Within r2SCAN+U, NaMnF3 [R3c] is found to have a CBM effective mass of 0.56 m_0.
LaMg3Pt [P21/m] was studied in DFT (r2SCAN), where its plasma frequency ωp equals 3.44 eV, its Fermi velocity vF (rms) equals 4.80 ×10⁵ m/s, its resistivity–mean free path product (ρλ) equals 21.5 ×10⁻¹⁶ Ω m², its minimum plasma energy ħω_p equals 2.84 eV, its ħω_p (max) equals 4.00 eV and its best-axis ρλ equals 17.0 ×10⁻¹⁶ Ω m².
AlB4O6N [F-43m] was studied in hybrid DFT (HSE06), where its calculated minimum direct band gap equals 8.90 eV.
In the lab, unstrained Ag6Ge2O7 (P21) shows a volume of 14.50 Å³/atom (diffraction). Within hybrid DFT (HSE06), monoclinic Ag6Ge2O7 [#4] (ε_[001] = -2%, uniaxial) is found to have a mean atomic volume of 15.0 A^3/atom.
Within DFT (r2SCAN), β-YbBO3 (temp. 300 K) is found to have a phonon frequency below which 50% of the heat is carried for a grain size of 100 nm of 78 cm^-1 and a phonon frequency below which 90% of the heat is carried for a grain size of 100 nm of 181 cm^-1.
Within DFT (r2SCAN), tetragonal W5RuIr4 [#123] is found to have a plasma frequency ωp of 6.83 eV, a Fermi velocity vF (rms) of 7.19 ×10⁵ m/s, a resistivity–mean free path product (ρλ) of 8.04 ×10⁻¹⁶ Ω m², a minimum plasma energy ħω_p of 4.76 eV, a ħω_p (max) of 7.65 eV and a best-axis ρλ of 6.29 ×10⁻¹⁶ Ω m².
Na2CuP4O12 [C2/c] was studied in DFT (r2SCAN), where its valence-band separation Ev1 − Ev2 within the VBM spin channel equals 0.00 eV and its separation of the valence-band edges of the two spin channels equals 0.33 eV.
tetragonal YNbO4 [#88] was studied in DFT (PBEsol), where its E_form equals -3.30 eV atom⁻¹.
SrCuScSe2S [Cmcm] (at 300 K) was studied in DFT (r2SCAN), where its phonon frequency below which 50% of the heat is carried for a grain size of 100 nm equals 65 cm^-1 and its phonon frequency below which 90% of the heat is carried for a grain size of 100 nm equals 192 cm^-1.
In experiments on KNa2P3O9 (P-1), the volume is 13.45 Å³/atom (diffraction). Within DFT (r2SCAN), triclinic KNa2P3O9 [#2] is found to have a mean atomic volume of 13.3 A^3/atom.
monoclinic YCrOTe2 [#12] (temp. 600 K) was studied in DFT (r2SCAN), where its phonon frequency below which 50% of the heat is carried for a grain size of 100 nm equals 60 cm^-1 and its phonon frequency below which 90% of the heat is carried for a grain size of 100 nm equals 111 cm^-1.
rhombohedral Li3Sm3ZrSe8 [#166] was studied in r2SCAN+rVV10, where its CBM effective mass equals 0.57 m_0.
Within DFT (r2SCAN), orthorhombic FeUSe3 [#63] is found to have a Pugh's ratio B/G of 2.01, a longitudinal speed of sound of 3.97 km/s, a shear sound velocity of 2.17 km/s, a mean sound speed of 2.42 km/s, a characteristic Debye temperature Θ of 257 K and an amorphous limit of the lattice thermal conductivity of 0.59 W/mK.
Within DFT (r2SCAN), tetragonal TaGa2Al [#139] is found to have an electron occupation of the 3p subshell per aluminum atom of 1.8 and a band center ε_3p − EF of occupied Al states of -5.15 eV.
Within Meep, on r2SCAN+U with the gap of HSE06, rhombohedral Ho3VO6 [#148] is found to have an extinction ratio of the wire-grid polariser at a wavelength of 193 nm of 5.0 dB and a WGP transmittance at 193 nm of 72 %.
rhombohedral HfPd4In3 [#166] was studied in DFT (r2SCAN), where its calculated density equals 11.20 g/cm3, its average nearest-neighbour interatomic distance equals 2.784 Å, its a-axis length equals 4.640 Å, its lattice constant c equals 22.62 Å and its average In-site bond length (first coordination sphere) equals 2.989 Å.
orthorhombic HfZr2Ru4Ge4 [#71] was studied in DFT (r2SCAN), where its calculated density equals 9.693 g/cm3, its average nearest-neighbour interatomic distance equals 2.547 Å, its a-axis length equals 3.920 Å, its b lattice parameter equals 6.959 Å, its lattice constant c equals 13.26 Å and its Ru-site bond length averaged over the 10 nearest neighbours equals 2.735 Å.
Within r2SCAN with HSE06 band edges, interstitial Ag in CaAg2O4 [I41/a] (remark: further charges may be stable) is found to have a no-phonon line energy for hole trapping by the defect in charge state +1 of 1.30 eV, a reorganization energy for hole capture by the q = +1 defect of 0.27 eV, an average phonon energy for hole capture in charge state +1 of 43 meV, a S (Huang–Rhys, lower bound) for h⁺ capture at q = +1 of 6.3, a classical activation energy for non-radiative capture of a hole by the defect with charge +1 of 0.98 eV and an emission maximum assuming radiative hole capture by a center of charge +1 of 1.03 eV.
Within DFT (r2SCAN), W2MoAl8 [C2/m] is found to have a shear modulus G of 119 GPa, a Young's modulus of 286 GPa, a Poisson ratio (ν) of 0.20, a calculated density of 6.88 g/cm3, a bulk modulus B of 160 GPa and an AU of 0.26.
Within r2SCAN+rVV10, monoclinic TlRhO2(OH)2 [#15] is found to have an E_form of -0.96 eV atom⁻¹.
tetragonal Sr2MnMoO6 [#87] was studied in r2SCAN+U, where its valence-band separation Ev1 − Ev2 within the VBM spin channel equals 0.44 eV.
tetragonal ZrNb2Ru3 [#123] was studied in DFT (r2SCAN), where its ε′(633 nm) equals 12 and its imaginary permittivity ε″ at 633 nm equals 24.
Within DFT (r2SCAN), YAgSn [P63mc] is found to have a plasma frequency of 1.8 eV, an rms Fermi velocity √⟨v_F²⟩ of 0.49 ×10⁶ m/s, a logarithmic average phonon frequency ω_log of 12 meV, a ħω̄_2 of 14 meV, a product λ⟨ω²⟩ of electron-phonon coupling strength and mean-square phonon energy of 16 meV² and a λ-weighted median phonon energy of 12 meV.
rhombohedral ScHf3P2S4 [#166] was studied in r2SCAN+rVV10, where its shear modulus G equals 34 GPa and its Young's modulus equals 83 GPa.